FeTa2S6 (iron tantalum sulfide) (space group C2/m)
functional: r²SCAN+rVV10
remark: the magnetic order is undecided
total magnetic moment per atom: 0.0 μ_B/atom

rutile SnO2 (space group P42/mnm), N replacing O paired with F replacing O (N_O–F_O)
functional: HSE
remark: F_O–N_O(+6) can rearrange into a lower defect; F_O–N_O(+6) may not be converged; F_O–N_O(+5) may not be converged; the host may rearrange around F_O–N_O(+5); the host may rearrange around F_O–N_O(+6)
(5+/6+) defect level above the top of the valence band: 0.18 eV
(5+/6+) defect level below the bottom of the conduction band: 2.66 eV

AgNiTe2 (space group R-3m)
functional: r²SCAN
g(E_F): 0.51 per eV per atom

Ni4Ga3Sb (nickel gallium antimonide) (space group Im-3m)
functional: r²SCAN+rVV10
K_0: 161 GPa

CaCu2SiO4 (space group I-42m)
functional: HSE
remark: doubtful: it relaxed to a cell whose proportions differ from the given one's by over 8%
heat of formation: -2.0 eV/atom

BaPd2AsSb (space group I4/mmm), sheared by +6.75% between the [001] and [110] axes
functional: PET-OMAD-S (machine-learned potential)
elastic strain energy: 12.45 meV atom⁻¹
σ_shear: 2.652 GPa

CaCdSi (calcium cadmium silicide) (space group P4/nmm)
functional: LDA
density of states within about 0.2 eV of the Fermi energy: 0.228 states/eV per atom

Pb2CuBr5 (space group C2/c)
functional: r²SCAN+rVV10
energy above hull (E_hull): 123 meV atom⁻¹
cohesive energy: 2.97 eV/atom
density: 4.98 g/cm³
formation energy per atom including spin-orbit coupling: -0.690 eV/atom

FeB (iron boride) (space group Cmcm), +1.2% equibiaxial strain in (001)
functional: r²SCAN
density of states within about 0.2 eV of the Fermi energy: 0.474 states/eV per atom
avg. Fermi velocity v_F: 3.765 10⁵ m/s
spin polarization near the Fermi level: -48.72 %
maximum spin magnetic moment on a single atom: 2.090 μB
elastic strain energy: 3.700 meV atom⁻¹
average in-plane stress (σ_xx + σ_yy)/2 (tensile > 0): 6.063 GPa
observed: unstrained FeB (Pnma): ordered moment 1.1 μB (for Fe, 4 K, magnetisation)

YWN3 (yttrium tungsten nitride) (space group Cmcm)
functional: r²SCAN
RMS atomic displacement (N, a axis, 298 K): 0.071 Å
rms displacement u_rms of N along [010] at T = 298 K: 0.087 Å
u_rms,∥c(N, 298 K): 0.074 Å

BaCa5Sr3Mg3 (space group Cmm2)
functional: GGA-PBEsol
polycrystalline longitudinal sound velocity: 3.588 km s⁻¹
polycrystalline transverse sound velocity: 2.034 km s⁻¹
Debye temperature Θ_D from the average sound velocity: 197.4 K

Sc2NiCu intermetallic (space group P4/mmm), (110) surface, without spin polarization
functional: r²SCAN
electron work function: 3.5 eV

AuScSnSeS2 (space group Cmcm)
functional: r²SCAN shifted to the HSE06 gap
refractive index along the a axis at 589 nm: 4.62
n_b(589 nm): 5.21
index of refraction for c-polarized light (589 nm): 3.89

Ca2(O2)Br3 (space group C2/m)
functional: r²SCAN+rVV10 shifted to the HSE06 gap
E_onset (direct absorption, α = 1/μm): 3.25 eV
calculated absorption threshold measured from the band-gap energy: 0.09 eV
E_onset (direct absorption, α = 10/μm): 7.12 eV
direct optical absorption coefficient α at λ = 589 nm: 0.00 per μm
ideal solar cell efficiency η (thickness L = 0.5 μm, direct absorption): 2.4 %

PrCo2In (space group Pmma), (100) surface, ending in half a plane of Co over PrCoIn
functional: r²SCAN
isotropic surface stress f (tensile positive): 1.8 N/m

(010) Al2PN surface (space group Cm), film thickness 5.2 Å
functional: PET-MAD-S 1.6 (machine-learned potential)
surface formation energy: 1.2 J/m²

MnFeB2 (manganese iron boride) (space group Amm2), +4.5% equibiaxial strain in (001)
functional: GGA-PBEsol
calculated band gap: 0.0 eV

CdPt2In intermetallic (space group Pmm2)
functional: PET-OMat-S (machine-learned potential)
G_VRH: 22.01 GPa
Hill Young's modulus E_H: 62.65 GPa
Poisson's ratio (Hill): 0.423
polycrystalline longitudinal sound velocity: 3.394 km s⁻¹
polycrystalline transverse sound velocity: 1.240 km s⁻¹
Debye temperature Θ_D from the average sound velocity: 160.3 K

Na4NiTeO6 (space group P-1)
functional: r²SCAN+U
spin splitting between the valence band edges: 0.49 eV
opposite-spin conduction band edge above the CBM: 0.07 eV

Ba2DyCu3O7 (barium dysprosium copper oxide) (space group Pmmm)
functional: r²SCAN
g(E_F): 0.19 per eV per atom

MgGa2SiN4 (space group I-42m), neutral Ga vacancy, Ga-rich
functional: r²SCAN
change in net magnetisation: 3 μB

RbAgPtS3 (space group P21/m)
functional: r²SCAN
density: 5.73 g/cm³
energy above the convex hull of competing phases: 107 meV atom⁻¹
cohesive energy: 3.58 eV/atom

MgHgSe2 (magnesium mercury selenide) (space group Pmn21)
functional: GGA-PBEsol
wavenumber of the lowest-lying optical phonon at the Brillouin zone centre (negative if imaginary): 20.80 cm⁻¹

Sc2NiSi3 (scandium nickel silicide) (space group Fmmm), (110) surface, without spin polarization
functional: r²SCAN
surface formation energy: 1.4 J/m²